LaInTe2 (R-3m) / r2SCAN / total magnetic moment per atom: 0.00 Bohr magnetons per atom
zinc-blende BP, +3% equibiaxial strain in (001), other strain components zero / PBEsol / frequency of the lowest Γ-point optical mode (negative values denote imaginary frequencies): 761.6 cm-1 / orientationally averaged electronic relative permittivity ε_r,∞: 9.367 / long-wavelength refractive index n_∞ averaged over polarisation directions: 3.061 / birefringence (n_e − n_o): -0.076 [measured: unstrained BP (F-43m): electronic permittivity 7.8 (300 K), refractive index 3.1 (at 589 nm)]
rock-salt SrTe / PET-MAD-S 1.6+D3(BJ) (machine-learned potential) / κ_l,avg (300 K): 10.81 W/(m K) / average κ_L at room temperature (isotopically pure): 11.17 W/(m K)
beta-SiC, biaxial ε_∥ = +2%, (110) plane / GFN1-xTB (tight binding) / theoretical E_gap: 1.83 eV [measured: unstrained SiC (3C, F-43m): band gap 2.4 eV (300 K)]
TaThN3 (R3c, No. 161) / r2SCAN / calculated density: 11.39 g/cm3 / energy above the convex hull of competing phases: 12 meV atom⁻¹ / cohesive energy per atom: 7.35 eV per atom
HfSSe (P3m1, No. 156), 2D slab, layer number N = 1 / PBE+D3(BJ) / energy of cleavage: 0.41 J/m^2
Hf2Cu5Li3S8 (P-42m, No. 111) / PBE / theoretical E_gap: 2.01 eV
ordered Sr0.5Ca0.5S (P6_3mc, No. 186) / r2SCAN+rVV10 / calculated density: 3.18 g/cm3 / energy above the convex hull of competing phases: 40 meV atom⁻¹ / cohesive energy per atom: 5.02 eV per atom
NbCuTl2Te4 (C2, No. 5) / HSE06 / theoretical E_gap: 0.96 eV
VYLiO4 (P4/nmm, No. 129) / r2SCAN+U / calculated density: 4.54 g/cm3 / energy above the convex hull of competing phases: 73 meV atom⁻¹
FeBaO3 (P6_3mc, No. 186) / r2SCAN+U / largest local moment: 3.78 μB / volume magnetization μ_0M: 0.00 T / ferromagnetic stabilization energy relative to the lowest competing magnetic order: -21 meV per magnetic atom [measured: FeBaO3 (cubic perovskite, Pm-3m): saturation moment per atom 0.7 μB (powder, in a saturating field, magnetisation)]
Ru: the Ru(0001) surface with 1 C and 3 O added, structure 670a8a / PBEsol / energy relative to the starting structure: -0.55 eV
AlN(001) surface (Fm-3m, No. 225), thickness t = 6.1 Å / r2SCAN+rVV10 / E_vac − E_VBM: 5.04 eV [measured: AlN (P63mc): surface ionisation energy 9.5 eV (air-exposed epitaxial film, unchanged after sputter and anneal, synchrotron ARUPS)]
MnP-type ZrTe (Pnma) / PBE / shear elastic modulus: 46 GPa / Young's modulus: 117 GPa
Fe2MoB4(001) surface (Immm, No. 71), thickness t = 18.8 Å / r2SCAN (remark: doubtful: it includes the strain energy of another functional's geometry) / specific surface energy: 2.06 J/m^2
ScU2 (P6/mmm, No. 191) / r2SCAN / calculated density: 13.80 g/cm3 / energy above the convex hull of competing phases: 186 meV atom⁻¹ / cohesive energy per atom: 4.80 eV per atom / total density of states (TDOS) at E_F: 1.24 per eV per atom
Mg3CuNaSe4 (Pmm2, No. 25) / r2SCAN / calculated density: 3.43 g/cm3 / energy above the convex hull of competing phases: 72 meV atom⁻¹ / cohesive energy per atom: 3.41 eV per atom
MnLiTe2 (P3_121, No. 152) / r2SCAN / calculated density: 5.49 g/cm3 / cohesive energy per atom: 3.02 eV per atom / total density of states (TDOS) at E_F: 0.305 per eV per atom
delafossite RhCuO2 (R-3m, No. 166) / PBEsol / frequency of the lowest Γ-point optical mode (negative values denote imaginary frequencies): 136.9 cm-1 / κ_l,avg (300 K): 64.12 W/(m K) / phonon thermal conductivity perpendicular to the c-axis at room temperature: 66.27 W/(m K) / κ_L along the c axis at room temperature: 59.83 W/(m K) / average κ_L at room temperature (isotopically pure): 65.64 W/(m K)
AuCoO2(01-15) surface (R-3m, No. 166), without spin polarization / r2SCAN / work function: 5.14 eV
AlLaO3 (P-6m2, No. 187) / PBE / atomic volume: 17.0 Å^3/atom [measured: AlLaO3 (Pm-3m): volume 11.11 Å³/atom (diffraction)]
PdK2C2 (P6_3/mmc, No. 194) / r2SCAN / atomic volume: 23.7 Å^3/atom
Rh2Re (Cmcm, No. 63) / PBEsol / ξ_0 (clean limit): 3595 nm / electron–phonon coupling constant times mean square phonon energy: 181 meV² / λ_L (clean limit): 50 nm / logarithmically averaged phonon energy ħω_log: 21.2 meV
Al5PdSc (P4/mmm, No. 123) / PBEsol / atomic volume: 17.0 Å^3/atom